Crystal; Space group; System; lab value; Functional; Remark; Result
zinc-blende ZnS; F-43m; -; C44 = 43.6 GPa (cubic, single crystal); BEEF-vdW; -; "c33 93.1 GPa; c44 45.7 GPa; c66 45.7 GPa"
Rh3Cd2In; P4/mmm; -; -; hybrid DFT (HSE06); -; "c33 201.7 GPa; c44 97.71 GPa; Voigt-Reuss-Hill Poisson ratio ν_VRH 0.311; vL (polycrystal) 4.715 km s⁻¹; transverse sound velocity vt of the polycrystalline aggregate 2.469 km s⁻¹; θD^el 324.4 K"
Cs2CdTiO4; I-4; -; -; DFT-PBEsol; -; "c33 42.67 GPa; c44 11.09 GPa; Voigt-Reuss-Hill Poisson ratio ν_VRH 0.386; vL (polycrystal) 3.492 km s⁻¹; transverse sound velocity vt of the polycrystalline aggregate 1.503 km s⁻¹; θD^el 186.9 K"
SbInF6; R-3; -; -; DFT (LDA); doubtful: it relaxed to a cell whose proportions differ from the given one's by over 8%; "c33 78.22 GPa; c44 26.72 GPa; Voigt-Reuss-Hill Poisson ratio ν_VRH 0.385; vL (polycrystal) 3.980 km s⁻¹; transverse sound velocity vt of the polycrystalline aggregate 1.719 km s⁻¹; θD^el 240.9 K"
Mn3Sn; P63/mmc; -; C33 = 165.3 GPa (hexagonal kagome, antiferromagnetic, single crystal, 300 K, resonant ultrasound spectroscopy), C44 = 52 GPa (hexagonal kagome, antiferromagnetic, single crystal, 300 K, resonant ultrasound spectroscopy), C66 = 50.8 GPa (hexagonal kagome, antiferromagnetic, single crystal, 300 K, resonant ultrasound spectroscopy); BEEF-vdW; -; "c33 125 GPa; c44 49.5 GPa; c66 55.2 GPa"
hübnerite (MnWO4); -; -; -; PBE0; -; "c33 270 GPa; c44 61.5 GPa; c66 25.0 GPa"
smithsonite (ZnCO3); -; -; -; r²SCAN+D3; -; "c33 169 GPa; c44 47.7 GPa; c66 76.9 GPa"
Li2ZrF6; P-31m; -; -; WC; -; "c33 110.5 GPa; c44 50.60 GPa; Voigt-Reuss-Hill Poisson ratio ν_VRH 0.234; vL (polycrystal) 5.548 km s⁻¹; transverse sound velocity vt of the polycrystalline aggregate 3.270 km s⁻¹; θD^el 482.4 K"
ceria (CeO2); Fm-3m; -; C44 = 60 GPa (Brillouin scattering); SCAN; -; "c33 365 GPa; c44 51.1 GPa; c66 51.1 GPa"
ScRuGa; P-62m; -; -; DFT-PBEsol; -; "c33 208.2 GPa; c44 65.96 GPa; Voigt-Reuss-Hill Poisson ratio ν_VRH 0.324; vL (polycrystal) 5.542 km s⁻¹; transverse sound velocity vt of the polycrystalline aggregate 2.829 km s⁻¹; θD^el 375.6 K"
hexagonal La2O3; P-3m1; -; -; PBE+D3; -; "c33 130 GPa; c44 62.2 GPa; c66 40.9 GPa"
AlB2-type VB2; -; -; -; r²SCAN+D4; -; "c33 529 GPa; c44 245 GPa; c66 306 GPa"
Zr4Sn2CN; P-3m1; -; -; hybrid DFT (HSE06); -; "c33 262.8 GPa; c44 96.60 GPa; Voigt-Reuss-Hill Poisson ratio ν_VRH 0.253; vL (polycrystal) 5.926 km s⁻¹; transverse sound velocity vt of the polycrystalline aggregate 3.407 km s⁻¹; θD^el 434.1 K"
rutile NiF2; P42/mnm; -; C33 = 220.8 GPa (300 K, ultrasonic pulse superposition), C44 = 46.5 GPa (300 K, ultrasonic pulse superposition), C66 = 99.4 GPa (300 K, ultrasonic pulse superposition); rev-vdW-DF2; -; "c33 207 GPa; c44 39.3 GPa; c66 93.4 GPa"
ordered Hf0.2Zr0.8Zn; P4/mmm; -; -; DFT-PBEsol; -; "c33 155.5 GPa; c44 79.84 GPa; Voigt-Reuss-Hill Poisson ratio ν_VRH 0.313; vL (polycrystal) 4.812 km s⁻¹; transverse sound velocity vt of the polycrystalline aggregate 2.509 km s⁻¹; θD^el 320.5 K"
rocksalt SrO; -; -; C44 = 56 GPa (NaCl type, single crystal, 298 K); DFT (LDA); -; "c33 209 GPa; c44 56.0 GPa; c66 56.0 GPa"
Nb8Al; I4/mmm; in the Nb8In lattice; -; DFT (r2SCAN); -; "c33 202.0 GPa; c44 29.14 GPa; Voigt-Reuss-Hill Poisson ratio ν_VRH 0.436"
wurtzite GaN; -; -; C33 = 398 GPa (wurtzite), C44 = 105 GPa (wurtzite, single crystal, bulk), C66 = 118 GPa (wurtzite, single crystal, GaN substrate); DFT-PBE; -; "c33 357 GPa; c44 89.4 GPa; c66 106 GPa"